Computed values

## HfZr9Al2 (P4/mmm)
r²SCAN results
absorption cross section per unit volume of a small sphere in water from 400 to 700 nm: 14 μm²/μm³
absorption cross section per unit volume of a small sphere in water from 700 to 1350 nm: 4.1 μm²/μm³

## Cs₂SrBe₂F₈ (R3̄m)
optPBE-vdW results
calculated Eg (direct): 7.036 eV

## C₉H₇ClN₂ (P1̄)
r2SCAN+rVV10 results
average Bader charge of C: 0.25 e
average Bader charge of H: 0.07 e
average Bader charge of N: -1.27 e
average Bader charge of Cl: -0.24 e

## Fe₂Ti₃V(PO₄)₆ (P1)
r2SCAN+U results
bulk modulus B0: 140 GPa

## CrRh₄ (I4/mmm)
r²SCAN results
unscreened Drude plasma energy: 5.36 eV
minimum principal-axis bare plasma energy ħω_p,min: 3.28 eV
lowest bulk plasmon energy: 9.23 eV
LSPR quality factor −ε′/ε″ (λ = 633 nm): 0.84
solar-weighted absorptance of an optically thick sample: 22 %
light transmittance τv of a 10 nm layer: 11 %

## LaYPd₂ (Amm2)
r²SCAN results
ε″ (interband, 0.5 eV): 58
ε″ (interband, 0.75 eV): 43
ε″ (interband, 1 eV): 22
ε″ (interband, 1.25 eV): 13
ε″ (interband, 1.5 eV): 14
ε″ (interband, 2 eV): 16

## MoN₂ (P6₃/mmc), -1.2% uniaxial strain along [11-20]
GGA-PBEsol results
lowest zone-center optical phonon frequency (negative if imaginary): 161.9 cm^-1
directionally averaged lattice thermal conductivity κL at 300 K: 130.6 W/mK
300 K lattice thermal conductivity (LTC) transverse to the c axis: 127.4 W/mK
κL along the c axis at 300 K: 136.9 W/mK
direction-averaged lattice contribution to the thermal conductivity at 300 K with every element isotopically pure: 184.6 W/mK

## AgF₃ (Pnma)
r²SCAN results
number of 4d electrons per silver atom in filled states: 8.8
occupied Ag 4d band center relative to the valence band maximum: -3.59 eV
number of 2p electrons per fluorine atom in filled states: 5.6
occupied F 2p band center relative to the valence band maximum: -2.70 eV

## TaV₅Mo₂ (I4/mmm)
r²SCAN results
absolute value of eQV_zz/h at the molybdenum nucleus: 0.678 MHz
position of the highest-frequency peak in the molybdenum NQR spectrum: 0.182 MHz

## rocksaline MgMoN₂, at 3 GPa
r²SCAN results
lattice parameter a: 2.901 Å
c-axis length: 10.48 Å
density ρ: 6.449 g/cm^3
average distance from each atom to its closest neighbor: 2.120 Å
shortest bond length from Mo to its first coordination sphere: 2.114 Å
maximum first-shell bond length around molybdenum: 2.114 Å
experimental value: MgMoN2 (P63/mmc) at ambient pressure: a = 2.911, c = 10.55 Å (powder XRD)

## Ni₃CuN (Pm3̄m)
r²SCAN results
atomic volume: 10.1 A^3/atom

## HfInPo (P3̄m1)
r2SCAN+rVV10 results
density ρ: 9.39 g/cm^3
energy relative to competing phases: 219 meV/atom
energy of cohesion: 4.16 eV per atom
DOS(EF): 0.55 per eV per atom

## P6/mmm YSi2(10-11) on P6/mmm MgB2(0001)
r2SCAN+rVV10 results
interface separation energy: 3.14 J/m²
minimum interfacial distance: 1.98 Å
interfacial contact potential: -1.94 eV

## YAc₃P₂N₆ (P3̄m1)
HSE results
calculated VBM–CBM gap: 2.01 eV

## SrVO₂(PO₄) (P2₁/c), (0 0 1) face, O termination above Sr, from the bulk band edges
HSE results
VBM depth below vacuum: 8.45 eV

## zinc-blende AlAs
r2SCAN0 results
atomic volume: 22.6 A^3/atom
experimental value: volume 22.67 Å³/atom (diffraction)

## As₂Se₃ (C2/m)
GW (G0W0 from r2SCAN) results
calculated VBM–CBM gap: 1.09 eV
experimental value: As2Se3 (amorphous): optical gap 1.77 eV

## non-crystalline Se-Si-Te (40 at.% Si and 8 at.% Te, balance Se)
r2SCAN+rVV10 results
remark: a learned potential made the glass
density ρ: 3.33 g/cm^3

## LaRhAl₁₁ (C2/m)
r²SCAN results
unscreened Drude plasma energy: 5.46 eV
minimum principal-axis bare plasma energy ħω_p,min: 4.32 eV
lowest bulk plasmon energy: 15.22 eV
LSPR quality factor −ε′/ε″ (λ = 633 nm): 0.74
solar-weighted absorptance of an optically thick sample: 25 %
light transmittance τv of a 10 nm layer: 14 %

## Hf₁₅SiO₃₂ (P1)
r²SCAN results
me*: 7.10 m_e

## Hf₃S₃Se₂Te (R3)
HSE06+D3(BJ) results
formation enthalpy: -1.60 eV per atom

## GaAlP2 (R3m)
HSE results
atomic volume: 20.5 A^3/atom

## Sr₄Hf₃SnO₁₂ (P1̄), v_O, site 2i at 0.43 0.51 0.75, in the growth that favours it most
r2SCAN with HSE06 band edges results
remark: further charges may be stable
defect formation enthalpy with the Fermi energy at midgap: 1.85 eV

## YOF (Pnma), N on O's site
r2SCAN with HSE06 band edges results
(+3/+2) CTL above the VBM: 1.39 eV
(+3/+2) CTL below the CBM: 5.26 eV
(0/-1) CTL above the VBM: 2.38 eV
(0/-1) CTL below the CBM: 4.28 eV

## chalcopyrite CuInTe₂
HSE06+SOC results
S (undoped, 600 K): -421 uV/K
S (undoped, 900 K): -261 uV/K

## BaLa2S4 (I-42d)
r2SCAN+SOC results
hole-band spin splitting: 0.00 meV
conduction band spin-splitting energy: 0.00 meV

## Rb₂Cu₂TiS₄ (P4₂/mcm), Ti_Cu
r2SCAN with HSE06 band edges results
emission linewidth at 300 K for hole capture by the 0 charge state: 0.29 eV

## Sr₆Pd₂Au(101̄0) (P3̄1m), a half-occupied layer of Sr₂Au termination above Sr₂Pd
r²SCAN results
change in distance of the outermost Sr atoms from the slab midplane on relaxation: -0.18 Å
change in distance of the outermost Au atoms from the slab midplane on relaxation: -0.14 Å

## Cs2Hg3Se4 (C2/m)
B1WC results
calculated largest spacing between adjacent energy levels near the Fermi level: 2.129 eV
calculated highest occupied to lowest unoccupied eigenvalue gap: 2.129 eV
experimental value: Cs2Hg3Se4 (Ibam): band gap 2.1 eV

## Mg₂CdZn₃Te₆ (P3m1)
HSE results
calculated VBM–CBM gap: 2.08 eV

## V₃B₃C (Cmcm)
r²SCAN results
atomic volume: 8.5 A^3/atom

## Hf₄InGeC₂ (P6̄m2)
r²SCAN results
density of states at the Fermi energy: 0.34 per eV per atom